Calculated properties

formula, symmetry, case, method, remark, result, measured
yttrium dialuminide, "P63/mmc, hexagonal", -, DFT (PBEsol), -, 300 K lattice-scattering resistivity in the basal plane 31.77 μΩ-cm; phonon-limited electrical resistivity ρc at 300 K 24.33 μΩ-cm; EPC constant λ 0.361; conduction-electron mean free path at 300 K 6.005 nm, -
magnesium platinum silicide (Mg2PtSi), "P63/mmc, hexagonal", cell parameters taken from Mg2PtAl, DFT (PBEsol), -, 300 K lattice-scattering resistivity in the basal plane 11.72 μΩ-cm; phonon-limited electrical resistivity ρc at 300 K 75.36 μΩ-cm; EPC constant λ 0.293; conduction-electron mean free path at 300 K 13.61 nm, -
TaHfMoRh intermetallic, "P4mm, tetragonal", cell parameters taken from TaNbMoRh, DFT (PBEsol), -, 300 K lattice-scattering resistivity in the basal plane 13.73 μΩ-cm; phonon-limited electrical resistivity ρc at 300 K 24.50 μΩ-cm; EPC constant λ 0.209; conduction-electron mean free path at 300 K 14.80 nm, -
fcc platinum, -, +2% uniaxial strain parallel to [001], r2SCAN meta-GGA, -, 300 K lattice-scattering resistivity in the basal plane 10.37 μΩ-cm; phonon-limited electrical resistivity ρc at 300 K 10.13 μΩ-cm; EPC constant λ 0.691; conduction-electron mean free path at 300 K 5.005 nm, "unstrained Pt (Fm-3m): resistivity 10.6 μΩ cm (wire), resistivity 10.5 μΩ cm (bulk), electron–phonon coupling constant 0.6 (empirical, from tunnelling, Tc and specific heat)"
zirconium nickel silicide (ZrNiSi), "P63mc, hexagonal", cell parameters taken from TiNiSi, r2SCAN meta-GGA, doubtful, 300 K lattice-scattering resistivity in the basal plane 26.01 μΩ-cm; phonon-limited electrical resistivity ρc at 300 K 72.61 μΩ-cm; EPC constant λ 0.219; conduction-electron mean free path at 300 K 25.14 nm, -
strontium platinum arsenide (SrPtAs), "I41md, tetragonal", -, r2SCAN meta-GGA, doubtful, 300 K lattice-scattering resistivity in the basal plane 40.79 μΩ-cm; EPC constant λ 0.452, -
CaPd2Sb, R-3m, on the lattice of SrPd2Sb, r2SCAN meta-GGA, -, 300 K lattice-scattering resistivity in the basal plane 24.32 μΩ-cm; phonon-limited electrical resistivity ρc at 300 K 268.1 μΩ-cm; EPC constant λ 0.684; conduction-electron mean free path at 300 K 4.617 nm, -
barium aluminum silicide (BaAl3Si), "I4mm, tetragonal", cell parameters taken from BaGa3Si, r2SCAN meta-GGA, -, 300 K lattice-scattering resistivity in the basal plane 13.74 μΩ-cm; phonon-limited electrical resistivity ρc at 300 K 60.17 μΩ-cm; EPC constant λ 0.310; conduction-electron mean free path at 300 K 12.09 nm, -
HfZr2Ru3 intermetallic, "P4/mmm, tetragonal", -, r2SCAN meta-GGA, -, 300 K lattice-scattering resistivity in the basal plane 6.245 μΩ-cm; phonon-limited electrical resistivity ρc at 300 K 6.905 μΩ-cm; EPC constant λ 0.146; conduction-electron mean free path at 300 K 37.81 nm, -
strontium tin phosphide (SrSnP), "P4/nmm, tetragonal", -, DFT (PBEsol), -, 300 K lattice-scattering resistivity in the basal plane 26.17 μΩ-cm; phonon-limited electrical resistivity ρc at 300 K 128.4 μΩ-cm; EPC constant λ 0.481; conduction-electron mean free path at 300 K 7.461 nm, "electron–phonon coupling constant 0.55 (tetragonal CaGaN type, single crystal, by McMillan's formula, heat capacity with inverted McMillan formula)"
LuScIn intermetallic, "P4/nmm, tetragonal", cell parameters taken from LaScIn, DFT (PBEsol), doubtful, 300 K lattice-scattering resistivity in the basal plane 191.9 μΩ-cm; phonon-limited electrical resistivity ρc at 300 K 229.0 μΩ-cm; EPC constant λ 1.285; conduction-electron mean free path at 300 K 1.246 nm, -
GeHf2SiSb2, "P-4m2, tetragonal", cell parameters taken from GeNb2SiSb2, DFT (PBEsol), -, 300 K lattice-scattering resistivity in the basal plane 10.99 μΩ-cm; phonon-limited electrical resistivity ρc at 300 K 37.23 μΩ-cm; EPC constant λ 0.262; conduction-electron mean free path at 300 K 12.81 nm, -
Mg4PtCu intermetallic, "I422, tetragonal", -, r2SCAN meta-GGA, -, 300 K lattice-scattering resistivity in the basal plane 6.588 μΩ-cm; phonon-limited electrical resistivity ρc at 300 K 11.50 μΩ-cm; EPC constant λ 0.256; conduction-electron mean free path at 300 K 17.30 nm, -